{"formula": "BaAgSb", "sg": "P-6m2, No. 187", "xc": "r2SCAN+rVV10 shifted to the HSE06 gap", "theoretical energy difference ΔE (absorption onset minus band gap) [eV]": 1.06, "threshold energy for direct absorption of 10 per micrometer [eV]": 1.93, "direct absorption coefficient at 589 nm [per μm]": 17, "theoretical maximum power conversion efficiency of a 0.5 μm thick solar cell from direct absorption [%]": 3.2}
{"formula": "ZrSn2", "sg": "P6222, No. 180", "xc": "r2SCAN meta-GGA", "CIE L*": 79, "a* coordinate in CIELAB color space": -2, "b* coordinate in CIELAB colour space": 2, "chroma (C*_ab)": 3}
{"formula": "tetragonal yttrium disilicide (001)/cubic zinc sulfide (110)", "xc": "r2SCAN+rVV10", "remark": "this method failed a lab check: work of separation", "work of separation W_sep [J m-2]": 0.530}
{"formula": "RuAl2", "sg": "I4/mmm, No. 139", "case": "ε_biax = +0.75% in the (100) plane", "experiment": "unstrained RuAl2 (Fddd): band gap = 0.3 eV (polycrystal, 95% dense, Arrhenius fit of resistivity above 500 K)", "xc": "DFT (PBEsol)", "theoretical bandgap [eV]": 0.00}
{"formula": "Fr2NaLaCl6", "sg": "Fm-3m, No. 225", "xc": "r2SCAN+rVV10", "energy offset between the first and second valence bands [eV]": 0.00}
{"formula": "ZnNiSi2O6", "sg": "C2/c, No. 15", "xc": "r2SCAN+U", "slope of E_g versus pressure [meV/GPa]": 10.7, "theoretical bandgap volume deformation potential α_V [eV]": -1.04, "theoretical a_V (lowest direct gap) [eV]": -1.04, "logarithmic volume derivative of the magnetic moment": -0.01, "bulk modulus [GPa]": 96.9}
{"formula": "Ta3NbW2Ag2", "sg": "Pmm2", "xc": "r2SCAN meta-GGA", "cell volume per atom [A^3/atom]": 17.3}
{"formula": "GdIrGe2", "sg": "Immm", "xc": "r2SCAN meta-GGA", "remark": "metallic, and in good metals electrons carry most of the heat", "K/G": 2.14, "P-wave velocity V_P [km/s]": 4.46, "v_t [km/s]": 2.39, "mean acoustic wave velocity [km/s]": 2.67, "Θ_D [K]": 297, "κ_ph,min [W/m·K]": 0.72}
{"formula": "Ta2Nb3HfC6", "sg": "P3m1, No. 156", "xc": "DFT (PBEsol)", "resistivity ρ at 300 K [μΩ cm]": 23.9}
{"formula": "Ba2Mg2As2O", "sg": "P63/mmc, No. 194", "case": "absolute temperature 600 K", "xc": "r2SCAN+rVV10", "50% quantile of the κ_L-weighted phonon frequency distribution [1/cm]": 53, "90% quantile of the κ_L-weighted phonon frequency distribution [1/cm]": 125}
{"formula": "CrAsSe4", "sg": "C2/m, No. 12", "case": "absolute temperature 600 K", "xc": "r2SCAN+rVV10", "50% quantile of the κ_L-weighted phonon frequency distribution [1/cm]": 54, "90% quantile of the κ_L-weighted phonon frequency distribution [1/cm]": 115}
{"formula": "In3Si23", "sg": "Pm-3n, No. 223", "xc": "r2SCAN, from the optical spectrum", "conduction-electron plasma energy [eV]": 2.32}